formula & symmetry & system & method & remark & result & measured \\
\hline
ordered In₀.₇₅Ga₀.₂₅As₀.₅Sb₀.₅ & Pm & - & r2SCAN meta-GGA & doubtful: it includes the strain energy of another functional's geometry & formation energy -0.25 eV/atom & - \\
molybdenum phosphide & Pnma & - & PET-OMAD-S (machine-learned potential) & - & elastic Debye temperature 544.6 K & MoP (hexagonal WC-type, P-6m2): Debye temperature = 573 K (single crystal, calorimetric, specific heat) \\
TiCuAl₂ & Imm2 & constrained to the CoCuAl₂ lattice & GAM & doubtful: it relaxed to a cell whose proportions differ from the given one's by over 8% & density of states within about 0.2 eV of the Fermi level 0.786 states/eV per atom; mean Fermi velocity 3.695 10⁵ m/s; Drude plasma energy (mean over directions) 5.232 eV; resistivity times mean free path, ρλ (mean over directions) 7.715 10⁻¹⁶ Ω m² & - \\
Zn₂Ni₃SbO₈ & R3̄m & - & r2SCAN+U & - & formation energy -1.49 eV/atom & - \\
LaMnPN & P4/nmm & - & r2SCAN meta-GGA & - & bulk modulus 160 GPa & - \\
Ba2ZnV2O8 & P21/c & - & RPBE & - & volume 16.8 Å³/atom & volume = 15.12 Å³/atom (diffraction) \\
CuRh2Pt & I-4m2 & - & SevenNet-l3i5 (machine-learned potential) & - & lowest optical phonon at the zone centre (negative if imaginary) 107.3 cm⁻¹ & - \\
CsHI₃ & P1̄ & - & r2SCAN+rVV10 & - & electrons per atom (filled shells, Cs 5p) 6.0; band centre from the valence band top (filled shells, Cs 5p) -7.44 eV; electrons per atom (filled shells, H 1s) 0.7; band centre from the valence band top (filled shells, H 1s) -4.67 eV; electrons per atom (filled shells, I 5p) 5.3; band centre from the valence band top (filled shells, I 5p) -1.34 eV & - \\
KSrTiTaO₆ & P4mm & - & HSE06 hybrid DFT & - & calculated least direct gap 3.52 eV; calculated band gap with spin-orbit coupling 3.00 eV & - \\
Ag₃InGa₂ & Pmmn & - & r2SCAN meta-GGA & - & reflectance (450 nm) 76 %; reflectance (550 nm) 75 %; reflectance (633 nm) 75 %; reflectance (650 nm) 75 % & - \\
MnTaO₄ & P1̄ & - & r2SCAN+U & - & energy of a vacancy of O in a face 2.05 eV & - \\
Ba₇BiSe₅ & Cmcm & - & r2SCAN+rVV10 & - & shear modulus 18.4 GPa; Young's modulus 46.6 GPa; Poisson ratio 0.27; density 5.15 g/cm³; hydrostatic bulk modulus 33.5 GPa; universal anisotropy index 0.39 & - \\